Simulation summary

compound	symmetry	case	method	remark	result	lab value
Zr2Mo2CN	I-4m2, no. 119	-	PBE	doubtful: it includes the strain energy of another functional's geometry	E_form -0.50 eV per atom	-
zinc-blende ZnSe	-	under 0.5 GPa pressure	AM05	-	hole effective mass (harmonic mean over directions) 0.232 m_e	ZnSe (zincblende, F-43m) at ambient pressure: hole mass = 0.6 m_e
Ba4Zr3SnO12	Im-3m	-	PBE	-	E_form -3.00 eV per atom	-
KY2FeS5	P3m1, no. 156	-	r2SCAN	-	theoretical density 3.38 g/cm³; crystal binding energy relative to isolated atoms 4.90 eV per atom	-
Ni9O10	C2/m, no. 12	-	r2SCAN+U	-	theoretical density 6.38 g/cm³; DOS at E_F 0.18 per eV per atom	-
AlB2-type VB2	P6/mmm, no. 191	under 5 GPa pressure	PBEsol	-	a-axis length 2.967 Å; lattice parameter c 2.966 Å; theoretical density 5.327 g/cm³; avg. NN distance r_NN 1.897 Å; shortest V–neighbor distance in the first coordination shell 2.266 Å; distance from V to its farthest first-shell neighbor 2.266 Å	VB2 (C32, P6/mmm) at ambient pressure: a = 2.998, c = 3.056 Å (V-rich); VB2 (hexagonal, P6/mmm) at ambient pressure: density = 5.07 g/cm³ (theoretical density)
RuCuTi2	P4/mmm	-	PBEsol	-	lowest ω_opt(Γ) (< 0 if imaginary) 146.4 cm⁻¹	-
CaThO3	Pnma, no. 62	-	HSE06	-	computed minimum direct band gap 5.69 eV	-
wurtzite AlP	-	-	HSE06@PBE	-	computed band gap 2.67 eV	AlP (F-43m): band gap = 2.45 eV (300 K, indirect)
MgAu2	Fd-3m, no. 227	-	PBEsol	-	theoretical density 12.25 g/cm³; avg. NN distance r_NN 2.873 Å; a-axis length 7.684 Å; mean bond length between the Au site and its 6 nearest neighbours 2.717 Å	-
tetragonal HfO2	-	+3% isotropic strain within the (001) plane	PBEsol	-	effective mass of electrons 0.70 m_e	-
LiCoFe4O8	R3m, no. 160	-	r2SCAN	-	total magnetic moment per atom 1.00 Bohr magnetons per atom	-
ZrNiBe4	P-6m2, no. 187	-	r2SCAN	-	r2SCAN electron-phonon resistivity at room temperature in the lowest-resistivity direction 13.13 μΩ cm; r2SCAN electrical resistivity anisotropy ratio (max/min) 2.7; phonon-limited resistivity at 77 K from the Ziman formula (r2SCAN) 2.35 μΩ cm; r2SCAN relative temperature coefficient of the electron-phonon resistivity, d(ln ρ)/dT, at room temperature 0.427 % per K; Drude relaxation time at room temperature (r2SCAN) 11.2 fs; ħω_p (r²SCAN) 4.39 eV	-
zinc-blende SiGe	F-43m	-1.5% biaxial strain in the (001) plane	WC	doubtful: the gap is so narrow that the bands may be inverted	effective mass of electrons 0.27 m_e	-
CsErSiS4	P212121, no. 19	H interstitial	r2SCAN+rVV10, against HSE06's band edges	4f levels left out	depth of the defect's deepest level from the nearer band edge 1.52 eV; donor ionisation energy (E_C − E_D) 1.52 eV; energy of the defect's acceptor level (E_VBM = 0) 2.45 eV	-
MnNpF7	Imma	-	r2SCAN+U	-	total magnetic moment per atom 0.78 Bohr magnetons per atom	-
Hf3S3Te2Se	P31m	sheet, 2 layers	PBE+D3(BJ)	-	energy of cleavage 0.43 J m⁻²	-
SrGaSnH	P3m1, no. 156	-0.8% isotropic strain within the (0001) plane	MACE-MPA-0 (machine-learned potential)	-	lowest ω_opt(Γ) (< 0 if imaginary) 101.9 cm⁻¹	-
K2Sb2Al2O7	P-3m1, no. 164	-	PBEsol	-	average volume per atom 17.2 A^3/atom	volume = 17.00 Å³/atom (293 K, diffraction)
CaAg	Cmcm	-	r2SCAN	-	current spin polarisation (positive for majority spin) 0.0 %	-
Heusler LuNi2Sn	Fm-3m, no. 225	-	LDA	-	E_form -0.56 eV per atom	-
Li3BO3	R3m, no. 160	-	PBE0	-	computed band gap 7.52 eV	-
ErSI	Pmmn, no. 59	-	r2SCAN+rVV10	4f levels left out	computed minimum direct band gap 2.92 eV	-
MoSiC2	P63mc	-	PBEsol	-	lowest ω_opt(Γ) (< 0 if imaginary) 76.13 cm⁻¹	-
Rh	Fm-3m	at 5 GPa	PET-OMAD-S (machine-learned potential)	-	arithmetic mean of the Voigt and Reuss shear moduli 190.9 GPa; Hill Young's modulus E_H 475.5 GPa; C11 521.1 GPa; C12 206.0 GPa; C44 217.2 GPa; Poisson's ratio (Voigt–Reuss–Hill average) 0.245	Rh (Fm-3m) at ambient pressure: Young's modulus = 386 GPa (293 K, 99% purity), C11 = 413 GPa (single crystal), C12 = 194 GPa (single crystal); Rh (fcc, Fm-3m) at ambient pressure: shear modulus = 147 GPa, C44 = 184 GPa (300 K), Poisson's ratio = 0.26 (298 K, annealed)
NaAlGe	P4/nmm	-	phonons alone in PBEsol, at 300 K	-	electron mean free path at room temperature 5.7 nm	-
CsNdO2	P63/mmc, no. 194	-	strained cells' stresses (PBEsol)	-	longitudinal modulus used as AMSET input 126 GPa	-
cubic BAs	F-43m, no. 216	+4.5% strain along the [111] axis, no transverse cell relaxation	LDA	-	hole effective mass (harmonic mean over directions) 0.241 m_e	-
MgRhSn	F-43m, no. 216	-	a learned potential, quasi-harmonic to first order, on a structure that the potential relaxed and DFT didn't	-	α_L (directional avg., 300 K, ML potential) 10.3 10⁻⁶/K; average coefficient of linear thermal expansion between 300 and 1000 K from a machine-learned interatomic potential 10.8 10⁻⁶/K; average Grüneisen parameter at room temperature from a machine-learning potential 1.56; constant-volume temperature derivative of pressure at room temperature from a machine-learned force field 3.09 MPa/K; MLIP-predicted coefficient of thermal expansion α_a at room temperature 10.3 10⁻⁶/K; linear thermal expansion coefficient along the b axis at room temperature from a machine-learned potential 10.3 10⁻⁶/K	-
LiPaP2	Pbcn	-	r2SCAN	-	theoretical density 6.01 g/cm³; formation energy ΔE_cp relative to the most competing phases 122 meV atom⁻¹; crystal binding energy relative to isolated atoms 4.66 eV per atom	-
Zr2MnIrSi2	Pmn21, no. 31	-	r2SCAN	-	maximum local magnetic moment 3.20 Bohr magnetons; magnetization 0.00 T; absolute DOS spin polarization at E_F 0.0 %; magnetic energy difference ΔE = E_other − E_FM (lowest-energy other order) -88 meV per magnetic atom	-
TlCoMn3O8	P-3m1	-	r2SCAN+rVV10	-	maximum local magnetic moment 2.53 Bohr magnetons; magnetization 0.00 T; magnetic energy difference ΔE = E_other − E_FM (lowest-energy other order) -6 meV per magnetic atom	-